DFT results

According to PET-MAD, harmonic, on a structure that the potential relaxed and DFT didn't, Au2Sc2SnS4 in Cm has a minimum optical mode frequency at Γ from a machine-learning force field (MLFF, imaginary modes negative) of 8 cm^-1, a ML-potential frequency of the top Gamma-point phonon excluding the LO shift of 375 cm^-1, a minimum phonon frequency over cell-doubling q-points with a machine-learned interatomic potential (negative values denote imaginary frequencies) of -14 cm^-1, a frequency of the most unstable phonon mode with a machine-learned interatomic potential (negative, or 0 if all modes are stable) of -14 cm^-1 and a maximum phonon frequency (machine-learning potential) of 375 cm^-1.

At the a learned potential, harmonic, on a structure that the potential relaxed and DFT didn't level, Ba3Y2O6 in I4/mmm shows a minimum optical mode frequency at Γ from a machine-learning force field (MLFF, imaginary modes negative) of 46 cm^-1, a ML-potential frequency of the top Gamma-point phonon excluding the LO shift of 585 cm^-1, a minimum phonon frequency over cell-doubling q-points with a machine-learned interatomic potential (negative values denote imaginary frequencies) of -84 cm^-1, a frequency of the most unstable phonon mode with a machine-learned interatomic potential (negative, or 0 if all modes are stable) of -84 cm^-1 and a maximum phonon frequency (machine-learning potential) of 677 cm^-1.

At the PET-MAD, harmonic, on a structure that the potential relaxed and DFT didn't level, Au2HfS3 in P-3m1 shows a minimum optical mode frequency at Γ from a machine-learning force field (MLFF, imaginary modes negative) of -5 cm^-1, a ML-potential frequency of the top Gamma-point phonon excluding the LO shift of 395 cm^-1, a minimum phonon frequency over cell-doubling q-points with a machine-learned interatomic potential (negative values denote imaginary frequencies) of -5 cm^-1 and a maximum phonon frequency (machine-learning potential) of 395 cm^-1.

At the a learned potential, harmonic, on a structure that the potential relaxed and DFT didn't level, CaSO4 in No. 31 shows a minimum optical mode frequency at Γ from a machine-learning force field (MLFF, imaginary modes negative) of 92 cm^-1, a ML-potential frequency of the top Gamma-point phonon excluding the LO shift of 1179 cm^-1, a minimum phonon frequency over cell-doubling q-points with a machine-learned interatomic potential (negative values denote imaginary frequencies) of 57 cm^-1, a frequency of the most unstable phonon mode with a machine-learned interatomic potential (negative, or 0 if all modes are stable) of 0 cm^-1, a maximum phonon frequency (machine-learning potential) of 1271 cm^-1 and an average vibrational frequency calculated with a machine-learned force field of 495 cm^-1. As measured, CaSO4 (Cmcm) has a highest zone-centre phonon of 1160 cm⁻¹ (Raman).